At the r2SCAN+rVV10 level, 4H SiC(11-20)/P42/nmc ZrO2(001) shows an interface separation energy of 3.83 J/m², a closest atomic contact across the interface of 1.67 Å and an interfacial dipole energy of 0.61 eV. According to DFT (r2SCAN), Mn4P6ON12 (I-43m, cubic) has a highest phonon frequency ω_max of 1152 cm^-1, a maximum ωLO(Γ) of 1146 cm^-1, an average phonon frequency of 548 cm^-1, a Debye temperature ΘD based on the mean phonon frequency ⟨ω⟩ of 1052 K, a largest phonon DOS gap of 36 cm^-1 and a vibrational zero-point energy of 102.0 meV/atom. At the r2SCAN+D3(BJ) level, CIn4Cl6O (R3m) shows a minimum optical phonon frequency ω_min at the Γ point (imaginary modes negative) of -67.21 cm^-1. According to DFT (r2SCAN), ScZrCu (Fmmm, orthorhombic) has a C11 of 152 GPa, a C12 of 61.9 GPa, a C13 of 64.6 GPa, a C22 of 155 GPa, a C23 of 61.7 GPa and a C33 of 156 GPa. According to r2SCAN shifted to the HSE06 gap, Pb3TiO6 (Cmc21, orthorhombic) has a zero-frequency electronic refractive index of 2.36, an electronic dielectric constant of 5.59, a 589 nm refractive index of 2.72, a birefringence in the long-wavelength limit of 0.026, an optical birefringence at 589 nm of 0.496 and an E_onset (direct absorption, α = 1/μm) of 2.15 eV. At the hybrid DFT (HSE06) level, a neutral Sb vacancy in AuSnSb2 (I-42d) (32-atom cell) shows an electronic density of states near the Fermi level (within about 0.4 eV) of 0.436 states/eV per atom. According to DFT-PBEsol, dimolybdenum nitride (P-31m, trigonal) (constrained to the Nb2N lattice) has a ρph(300 K) in the ab plane of 63.52 uOhm cm, a phonon resistivity ρph parallel to c at T = 300 K of 68.54 uOhm cm, an electron-phonon interaction constant lambda of 1.034 and a mean free path of electrons at 300 K of 1.871 nm. According to r2SCAN+rVV10, BaP2 (P21/c, monoclinic) has a barium 5p occupation number per atom of 6.0, a band center ε_5p − E_VBM of occupied Ba states of -13.49 eV, a phosphorus 3p occupation number per atom of 4.0 and a band center ε_3p − E_VBM of occupied P states of -3.23 eV. According to PET-OMAD-S+D3(BJ) (machine-learned potential), bismuth thioiodide (C2/m, monoclinic) has a minimum optical phonon frequency ω_min at the Γ point (imaginary modes negative) of 39.16 cm^-1. According to r2SCAN+rVV10, C9H14BrN (P21, monoclinic) has an electron effective mass for density of states calculations of 2.9 mₑ, an electron effective density of states (Nc) at 300 K of 1.2e+20 cm⁻³, an energy separation to the next conduction band of 0.32 eV, a mh of 2.7 mₑ, a density of states effective mass of holes of 7.9 mₑ and an effective valence band density of states (300 K) of 5.6e+20 cm⁻³. According to r2SCAN+rVV10, P63/m AcBr3(10-10) on P3221 SiO2(10-10), fit 3 has a closest atomic contact across the interface of 2.20 Å. According to r2SCAN+SOC, C17H13BrClNO (P-1, triclinic) has a spin-orbit-induced spin splitting in the valence band of 0.00 meV, a valence-band spin-splitting strength αv of 0.00 eV Å, a spin splitting of the conduction band of 0.00 meV and a conduction-band spin-splitting constant α of 0.00 eV Å. According to hybrid DFT (HSE06), RbNaScCl5 (C2/c) has a calculated Eg^dir of 5.25 eV and a calculated fundamental gap including spin–orbit effects of 5.22 eV. At the DFT (r2SCAN) level, Zr18Co5Sn4 (Pm, monoclinic) shows a net spin magnetisation including spin-orbit coupling of 3.25 μB per formula unit. At the rVV10 level, vanadium(IV) telluride (P-3m1, trigonal) shows an atomic volume of 26.7 Å³ per atom. In the lab, VTe2 (C2/m) shows a volume of 24.47 Å³/atom (diffraction). According to DFT (r2SCAN), Rb3K(CO3)2 (P-3m1, trigonal) has a hole effective mass in the ab plane of 3.6 mₑ. According to DFT (r2SCAN), a (10-10) slab of Fe3Sn (≈9 Å thick, Sn → Ga substitution at the outermost Sn sites) has a total magnetic moment per atom of 1.90 μB/atom. At the PET-MAD-S 1.6 (machine-learned potential) level, ScAuAg (I4mm, tetragonal) (under uniaxial strain of +2% in the [110] direction, other dimensions fixed) shows a minimum optical phonon frequency ω_min at the Γ point (imaginary modes negative) of 94.81 cm^-1. According to DFT (r2SCAN), the (110) β-NaFeO2-type zinc germanium dinitride surface (terminated by ZnN over Zn, from the bulk band edges) has an E_vac − E_VBM of 6.60 eV. According to r2SCAN+rVV10, Cs2OsP2 (Ibam) has a mean net atomic charge of Cs from Bader analysis of 0.72 e, a mean net atomic charge of Os from Bader analysis of -0.12 e and a mean net atomic charge of P from Bader analysis of -0.66 e. At the hybrid DFT (HSE06) level, VPbO2 (R-3m, rhombohedral) shows an atomic volume of 14.4 Å³ per atom. At the r2SCAN+rVV10 level, Y3InTe6 (Cmc21) shows an effective mass of electrons along the crystallographic c axis of 0.38 mₑ, an effective mass of electrons along the crystallographic b axis of 0.69 mₑ and a me*[100] of 1.5 mₑ. According to DFT (r2SCAN), LaFe6Si6 (P6/mmm) has an avg. Bader vol. (La) of 17.7 Å³, an avg. Bader vol. (Fe) of 11.5 Å³ and an avg. Bader vol. (Si) of 14.9 Å³. According to DFT (r2SCAN), a-TiO2/4H-SiC (remark: a learned potential made the glass) has an insulator density of 3.38 g/cm^3 and an optical dielectric constant of the insulator of 4.89.